When Nb2IrPt5 (I4/mmm) (-1% uniaxial strain along [100]) is calculated with DFT-PBEsol, the lowest optical phonon at the zone centre (negative if imaginary) is 69.41 cm⁻¹. We ran PBEsol+U on hafnium germanate (HfGeO₄) (I4₁/amd, No. 141) and found that its mean electron mass is 0.44 electron masses. We ran TM on ordered Sn₀.₅Si₀.₅HfO₄ (Cmmm, No. 65) (remark: doubtful: it includes the strain energy of another functional's geometry) and found that its energy of formation is -2.88 eV per atom. We ran r²SCAN shifted to the HSE06 gap on EuHP₄O₁₂ (P1̄, No. 2) and found that its refractive index at 589 nm (nearly perpendicular to the bc plane) is 1.55, its refractive index at 589 nm (at 41° from b) is 1.56 and its refractive index at 589 nm (at 49° from b) is 1.60. We ran PBEsol+DMFT at 600 K with U = 4.9 eV on BaFeO₂ (P3₁21, No. 152) (u: 4.9, double counting: following, bands: pbesol, kelvin: 600) and found that its magnetic ions' share of the states at the poorer edge of the gap by DMFT, taken as 0 if there is no gap or a wide band sets it is 51 %. We ran DFT-r2SCAN on wollastonite-2M (calcium metasilicate) and found that its highest polar longitudinal frequency is 1135 cm-1. When LaPdSi₂ (Cmcm, No. 63) is calculated with DFT-HSE06, the energy of formation is -0.97 eV per atom. We ran r²SCAN+rVV10 on Ca2NiGe (R3m) and found that its resistivity times mean free path along worst axis is 32.1 ×10⁻¹⁶ Ω m². We ran r²SCAN+rVV10 on Ag₃AuTe₂ (P1̄, No. 2) and found that its elastic constant (C45) is 0.8 GPa, its elastic constant (C46) is -0.3 GPa and its elastic constant (C56) is -0.2 GPa. When a vacancy of Sc next to interstitial H in cubic Sc2O3 (Ia-3) is calculated with DFT-r2SCAN (remark: the host may rearrange around v_Sc–H_i(+1)), the transition level above valence band (+1/0) is 0.70 eV. We ran DFT-r2SCAN on CoAlSi (P2₁/m, No. 11) and found that its interband ε2 (0.5 eV) is 37, its interband ε2 (0.75 eV) is 23, its interband ε2 (1 eV) is 23, its interband ε2 (1.25 eV) is 20, its interband ε2 (1.5 eV) is 14 and its interband ε2 (2 eV) is 12. When MgLaZnIn₂ (I4mm, No. 107) is calculated with DFT-HSE06, the lowest optical phonon at the zone centre (negative if imaginary) is 68.82 cm⁻¹. We ran r²SCAN+U shifted to the HSE06 gap on dolomite-type CaCo(CO₃)₂ and found that its onset of direct absorption at 1 per μm is 5.39 eV, its calculated onset above band gap is 0.71 eV, its onset of direct absorption at 10 per μm is 6.77 eV, its direct absorption at 589 nm is 0.00 per μm and its efficiency of an ideal solar cell 0.5 μm thick by direct absorption is 0.0 %. We ran HSE12 on the (100) surface of LaYBC₂ (I4mm, No. 107) (11.2-Å-thick slab) and found that its density of states within about 0.2 eV of the Fermi level is 0.283 states/eV per atom. We ran r²SCAN+SOC on defect pyrochlore lead metastannate (at 4 GPa) and found that its volume is 14.6 Å³ per atom. In the lab, PbSnO3 (Fd-3m) at ambient pressure shows a volume of 15.39 Å³/atom (diffraction). When silver ferrite (AgFeO₂) (C2/c, No. 15) is calculated with r²SCAN+U, the shear modulus is 43.5 GPa, the Young's modulus is 119 GPa, the Poisson ratio is 0.36, the density is 6.60 g/cm³, the hydrostatic bulk modulus is 144 GPa and the universal anisotropy index is 4.2. Measurements on AgFeO2 (delafossite, R-3m) find a density of 6.39 g/cm³ (single crystal, Berman balance in toluene). We ran DFT-r2SCAN on Ca₃Cu₂In₇ (R3̄m, No. 166) and found that its permittivity at 633 nm (ε1) is -11 and its permittivity at 633 nm (ε2) is 20. When P63/mmc Ti(10-10) on Pn-3m SiC2N4(100) is calculated with r²SCAN+rVV10, the shortest distance across is 1.95 Å. We ran r²SCAN+rVV10 on a-Hf₀.₈Al₀.₁₁Zr₀.₀₉O₁.₄₃₉N₀.₃₃₇ (remark: a learned potential made the glass) and found that its harmonic heat capacity (100 K) is 0.117 J/(g K), its harmonic heat capacity (150 K) is 0.175 J/(g K), its harmonic heat capacity (200 K) is 0.222 J/(g K), its harmonic heat capacity (250 K) is 0.258 J/(g K), its harmonic heat capacity (300 K) is 0.285 J/(g K) and its harmonic heat capacity (400 K) is 0.319 J/(g K). When Au on Al's site in amorphous Al3O3N (mean over sites) is calculated with DFT-HSE06 (remark: this method failed its lab check in oxides; a learned potential made the glass; the carrier often lies away from the defect), the transition level above valence band (+1/0) is 1.07 eV and the transition level below conduction band (+1/0) is 3.50 eV. When SrInF₆ (Fm3̄m, No. 225) (using the CaInF₆ cell parameters) is calculated with DFT-PBEsol, the density of states within about 0.2 eV of the Fermi level is 1.914 states/eV per atom. We ran r²SCAN+SOC on Ti₂Ru₃Al (P4/mmm, No. 123) (+3.6% (001) biaxial strain, out-of-plane dimension fixed) and found that its energy relative to the unstrained cell is 56.60 meV/atom and its mean in-plane stress, positive in tension is 16.51 GPa. We ran DFT-r2SCAN on YAgS2 (P3m1) and found that its energy above hull is 8 meV/atom, its cohesive energy is 4.78 eV/atom and its density is 4.64 g/cm³. We ran DFT-HSE06 on HfZrMoAu (F4̄3m, No. 216) (remark: without LO-TO splitting) and found that its top optical phonon is 188 cm⁻¹.